Crystal  Space group  lab value  Theory  Remark  ΔH$_f$ [eV atom⁻¹]
Na$_2$S (sodium sulphide)  P4$_2$/mnm  Na2S (Fm-3m): formation enthalpy = -365 kJ/mol (298 K, thermochemical tables)  DFT-LDA  -  -1.05
InPdU  P-62m  -  r2SCAN meta-GGA  doubtful: it includes the strain energy of another functional's geometry  -0.44
PaInMnO$_6$  P312  -  r2SCAN+U  -  -2.63
SnNbHf  I4/mmm  -  HSE06 hybrid DFT  -  -0.39
AgRb$_5$O$_2$Te  P4/mmm  -  r2SCAN meta-GGA  -  -1.11
Pt$_2$RuSc$_3$  P-3m1  -  HSE06 hybrid DFT  doubtful: it includes the strain energy of another functional's geometry  -1.20
NbTa$_4$CN$_4$  P3m1  -  HSE06 hybrid DFT  doubtful: it includes the strain energy of another functional's geometry  -1.13
UNaS$_3$  P2$_1$/m  -  r2SCAN+rVV10  -  -1.45
hexagonal tungsten carbide  -  formation enthalpy = -37.7 kJ/mol (298 K)  DFT (PBE)  -  -0.14
AuPd$_4$S  C2/c  -  r2SCAN meta-GGA  -  -0.14
Zn$_3$Ta$_4$Y$_2$C$_3$  C2/c  -  r2SCAN meta-GGA  -  -0.56
ZnTaHf  Ima2  -  HSE06 hybrid DFT  -  -0.01
Pb$_4$Au$_3$NiY$_4$  P-43m  -  r2SCAN meta-GGA  -  -0.75
SnPd$_2$Ba  Pnma  -  r2SCAN meta-GGA  -  -0.73
ordered InP$_{0.8}$As$_{0.2}$  R3m  -  DFT (PBEsol)  -  -0.20
Al$_4$CuPdSc$_2$  Amm2  -  r2SCAN meta-GGA  -  -0.67